Simulation summary

O4 Ru1 Ta1 (I41md, no. 109) by DFT-r2SCAN => formation energy -2.2 eV/atom
S2 Zr1 (0001) (P63mc, no. 186), S termination above Zr, from the bulk band edges by r²SCAN+rVV10 => surface ionization energy 6.5 eV; vs measured: S2 Zr1 (P-3m1): surface ionisation energy = 6.9 eV (single crystal, (001) face, photoemission threshold)